First-principles data

[DFT-r2SCAN] PtTe (R-3m): Δ_SC = 0.034 meV, superconducting London penetration depth = 40 nm, SC coherence length (ξ) = 3600 nm, electronic heat capacity coefficient renormalised by electron-phonon coupling = 3.0 mJ/(K² mol of formula units), density of states at the Fermi level for both spins = 0.45 per eV per atom, ħω_p = 5.9 eV [lab value: Sommerfeld coefficient 3 mJ/(mol K²) (from 0.63 to 2.3 K, from the heat capacity, on a single crystal)]
[DFT-r2SCAN] orthorhombic Ca₂InN (Cmcm, no. 63): Δ_SC = 0.46 meV, relative variation of the superconducting energy gap Δ = 120 %, superconducting London penetration depth = 95 nm, SC coherence length (ξ) = 120 nm, electronic heat capacity coefficient renormalised by electron-phonon coupling = 5.2 mJ/(K² mol of formula units), density of states at the Fermi level for both spins = 0.30 per eV per atom [lab value: Sommerfeld coefficient 4.24 mJ/(mol K²) (below 1.2 K, from the heat capacity, on a polycrystal)]
[DFT-r2SCAN] tetragonal LaIr₂Si₂ (P4/nmm, no. 129): Δ_SC = 0.37 meV, relative variation of the superconducting energy gap Δ = 41 %, superconducting London penetration depth = 63 nm, SC coherence length (ξ) = 160 nm, electronic heat capacity coefficient renormalised by electron-phonon coupling = 10 mJ/(K² mol of formula units), density of states at the Fermi level for both spins = 0.53 per eV per atom [lab value: Sommerfeld coefficient 8.1 mJ/(mol K²) (from the heat capacity, on a polycrystal)]
[DFT-r2SCAN] C40 tantalum disilicide (P6₄22, no. 181): Δ_SC = 0.041 meV, superconducting London penetration depth = 63 nm, SC coherence length (ξ) = 1800 nm, electronic heat capacity coefficient renormalised by electron-phonon coupling = 2.9 mJ/(K² mol of formula units), density of states at the Fermi level for both spins = 0.30 per eV per atom, ħω_p = 3.7 eV [lab value: Sommerfeld coefficient 3.21 mJ/(mol K²) (low-temperature specific heat), plasma energy 3.45 eV (optical)]
[DFT-r2SCAN] primitive tetragonal YRh₄B₄: Δ_SC = 2.2 meV, relative variation of the superconducting energy gap Δ = 37 %, superconducting London penetration depth = 74 nm, SC coherence length (ξ) = 17 nm, electronic heat capacity coefficient renormalised by electron-phonon coupling = 22 mJ/(K² mol of formula units), density of states at the Fermi level for both spins = 0.50 per eV per atom [lab value: Sommerfeld coefficient 27.99 mJ/(mol K²) (CeCo4B4 type, heat capacity)]
[PBEsol + SOC] cubic Au₂Bi (Fd-3m, no. 227): Δ_SC = 0.10 meV, superconducting London penetration depth = 64 nm, SC coherence length (ξ) = 930 nm, electronic heat capacity coefficient renormalised by electron-phonon coupling = 2.6 mJ/(K² mol of formula units), density of states at the Fermi level for both spins = 0.23 per eV per atom, ħω_p = 3.9 eV [lab value: Sommerfeld coefficient 2.301 mJ/(mol K²) (by low-temperature heat capacity, on a single crystal)]
[DFT-r2SCAN] trigonal LaAl₂Ge₂ (P-3m1, no. 164): Δ_SC = 0.025 meV, superconducting London penetration depth = 53 nm, SC coherence length (ξ) = 4300 nm, electronic heat capacity coefficient renormalised by electron-phonon coupling = 5.7 mJ/(K² mol of formula units), density of states at the Fermi level for both spins = 0.35 per eV per atom, ħω_p = 4.4 eV [lab value: Sommerfeld coefficient 5 mJ/(mol K²) (below about 8 K, from the heat capacity)]
[PBEsol + SOC] LaPt5 (P6/mmm): Δ_SC = 0.047 meV, superconducting London penetration depth = 58 nm, SC coherence length (ξ) = 1300 nm, electronic heat capacity coefficient renormalised by electron-phonon coupling = 14 mJ/(K² mol of formula units), density of states at the Fermi level for both spins = 0.70 per eV per atom, ħω_p = 4.1 eV [lab value: Sommerfeld coefficient 13.98 mJ/(mol K²) (CaCu5 type, polycrystal, low-temperature calorimetry)]
[DFT-r2SCAN] α-PdBi₂ (C2/m, no. 12): Δ_SC = 0.15 meV, relative variation of the superconducting energy gap Δ = 45 %, superconducting London penetration depth = 52 nm, SC coherence length (ξ) = 690 nm, electronic heat capacity coefficient renormalised by electron-phonon coupling = 4.1 mJ/(K² mol of formula units), density of states at the Fermi level for both spins = 0.37 per eV per atom [lab value: Sommerfeld coefficient 3.6 mJ/(mol K²) (from the heat capacity, on a single crystal)]
[DFT-r2SCAN] tetragonal SrSnP (P4/nmm, no. 129): Δ_SC = 0.21 meV, relative variation of the superconducting energy gap Δ = 64 %, superconducting London penetration depth = 60 nm, SC coherence length (ξ) = 520 nm, electronic heat capacity coefficient renormalised by electron-phonon coupling = 3.2 mJ/(K² mol of formula units), density of states at the Fermi level for both spins = 0.29 per eV per atom [lab value: Sommerfeld coefficient 2.769 mJ/(mol K²) (by heat capacity, on a single crystal)]
[PBEsol + SOC] 1T-nickel ditelluride (P-3m1, no. 164): Δ_SC = 0.039 meV, superconducting London penetration depth = 46 nm, SC coherence length (ξ) = 2500 nm, electronic heat capacity coefficient renormalised by electron-phonon coupling = 5.0 mJ/(K² mol of formula units), density of states at the Fermi level for both spins = 0.51 per eV per atom, ħω_p = 5.0 eV [lab value: Sommerfeld coefficient 5.7 mJ/(mol K²) (at low temperatures, from the heat capacity, on a single crystal)]
[DFT-r2SCAN] cubic SrBi₃ (Pm-3m, no. 221): Δ_SC = 0.87 meV, relative variation of the superconducting energy gap Δ = 34 %, superconducting London penetration depth = 46 nm, SC coherence length (ξ) = 110 nm, electronic heat capacity coefficient renormalised by electron-phonon coupling = 9.8 mJ/(K² mol of formula units), density of states at the Fermi level for both spins = 0.44 per eV per atom [lab value: Sommerfeld coefficient 10.24 mJ/(mol K²) (from the heat capacity, on a single crystal)]
[DFT-r2SCAN] niobium tin carbide MAX phase: Δ_SC = 0.17 meV, relative variation of the superconducting energy gap Δ = 55 %, superconducting London penetration depth = 43 nm, SC coherence length (ξ) = 570 nm, electronic heat capacity coefficient renormalised by electron-phonon coupling = 5.5 mJ/(K² mol of formula units), density of states at the Fermi level for both spins = 0.40 per eV per atom [lab value: Sommerfeld coefficient 5.72 mJ/(mol K²) (MAX phase, low-temperature heat capacity)]
[PBEsol + SOC] hexagonal BaSn₅ (P6/mmm, no. 191): Δ_SC = 0.50 meV, relative variation of the superconducting energy gap Δ = 38 %, superconducting London penetration depth = 44 nm, SC coherence length (ξ) = 220 nm, electronic heat capacity coefficient renormalised by electron-phonon coupling = 11 mJ/(K² mol of formula units), density of states at the Fermi level for both spins = 0.43 per eV per atom [lab value: Sommerfeld coefficient 10.8 mJ/(mol K²) (roughly, down to 0.4 K, by relaxation calorimetry, on a single crystal)]
[DFT-r2SCAN] orthorhombic YNiGe₃ (Cmmm, no. 65): Δ_SC = 0.067 meV, superconducting London penetration depth = 57 nm, SC coherence length (ξ) = 1500 nm, electronic heat capacity coefficient renormalised by electron-phonon coupling = 4.1 mJ/(K² mol of formula units), density of states at the Fermi level for both spins = 0.24 per eV per atom, ħω_p = 4.2 eV [lab value: Sommerfeld coefficient 3.6 mJ/(mol K²) (from the heat capacity, on a single crystal)]
[DFT-r2SCAN] orthorhombic niobium metal (Nb) (Cccm, no. 66): Δ_SC = 1.0 meV, relative variation of the superconducting energy gap Δ = 33 %, superconducting London penetration depth = 51 nm, SC coherence length (ξ) = 50 nm, electronic heat capacity coefficient renormalised by electron-phonon coupling = 4.3 mJ/(K² mol of formula units), density of states at the Fermi level for both spins = 0.97 per eV per atom [lab value: Nb (bcc, Im-3m): Sommerfeld coefficient 7.79 mJ/(mol K²)]